r2SCAN+rVV10 gives C<sub>2</sub>Cl<sub>4</sub>F<sub>2</sub> (C2/m) a mass per unit volume of 2.24 g/cm³, a formation energy ΔE<sub>cp</sub> relative to the most competing phases of 45 meV/atom and an energy of cohesion of 3.60 eV/atom.
r2SCAN+rVV10 gives Cs<sub>4</sub>Cu<sub>2</sub>Fe<sub>4</sub>O<sub>9</sub> (P-1) a calculated bandgap energy of 2.25 eV.
DFT (PBEsol) predicts that AsGaIn<sub>2</sub>P<sub>2</sub> (I-4m2) (remark: without LO-TO splitting) has a maximum zone-center phonon frequency (no LO-TO splitting) of 327 cm^-1.
DFT (r2SCAN) gives epsilon-Ag2V4O11 (C2/m) a heat of formation of -2.10 eV/atom.
DFT (r2SCAN) predicts that Fe<sub>3</sub>Ir<sub>2</sub> (P-3m1) has a heat of formation of -0.05 eV/atom.
DFT (r2SCAN) gives α-Zr (P63/mmc) a frequency of the lowest Γ-point optical mode (negative values denote imaginary frequencies) of 89.16 cm^-1, a ρ<sub>ab</sub> (phonon-limited, 300 K) of 44.40 uOhm cm, a c-axis electron-phonon resistivity at room temperature of 38.00 uOhm cm, an EPC constant λ of 0.530 and an electronic mean free path ℓ at room temperature of 3.926 nm. As measured, Zr (P63/mmc) has a resistivity of 42.4 μΩ cm (295 K), a resistivity of 41.7 μΩ cm (hcp, 298 K) and an electron–phonon coupling constant of 0.41 (hcp, by McMillan's formula, Coulomb pseudopotential taken as 0.13).
DFT (r2SCAN) predicts that Cl<sub>6</sub>K<sub>2</sub>RbTb (R3) has a volume per atom of 33.5 Å^3/atom.
DFT (r2SCAN) predicts that Al<sub>4</sub>Li<sub>2</sub>Sr (R-3m) has a mass per unit volume of 2.31 g/cm³, a formation energy ΔE<sub>cp</sub> relative to the most competing phases of 44 meV/atom, an energy of cohesion of 2.96 eV/atom and a total DOS at the Fermi energy of 0.38 per eV per atom.
r2SCAN+rVV10 predicts that AlAu<sub>2</sub>Ca (P6<sub>3</sub>/mmc) has a net magnetic moment μ of 0.00 μ_B/atom.
r2SCAN+rVV10 gives ClIO<sub>3</sub>Zn (R3) a heat of formation of -0.78 eV/atom.
DFT (PBEsol) gives delafossite CuGaO2 (R-3m) (at 5 GPa) a modulus of rigidity (Hill average) of 61.76 GPa, a VRH Young's modulus of 167.0 GPa, a second-order elastic constant C<sub>11</sub> of 269.9 GPa, a second-order elastic constant C<sub>12</sub> of 101.2 GPa and a second-order elastic constant C<sub>13</sub> of 125.0 GPa.
hybrid DFT (HSE06) gives tetragonal OPd a heat of formation of -0.55 eV/atom. When it is measured, the formation enthalpy is -115 kJ/mol.
DFT (PBEsol) gives NWZr (P3m1) a θ<sub>D</sub> from the mean sound velocity of 452.9 K.
PET-MAD-S 1.6+D3(BJ) (machine-learned potential) predicts that a sheet of Bi<sub>4</sub>S<sub>3</sub>Te<sub>3</sub> (Cm) (2-layer-thick film) has a cleavage energy of 0.38 J/m².
HSE06@PBE predicts that CdSe<sub>4</sub>Zn<sub>3</sub> (P-43m) (biaxially strained by +0.8% in the (001) plane) has a calculated lowest direct band-gap energy E<sub>dir</sub> of 1.963 eV. In the lab, CdSe4Zn3 (alloy, F-43m) shows a band gap of 2.46 eV (film, 15 K, photoluminescence).
PET-OMAD-S (machine-learned potential) predicts that ScS (P63/mmc) has a bulk elastic modulus of 97 GPa.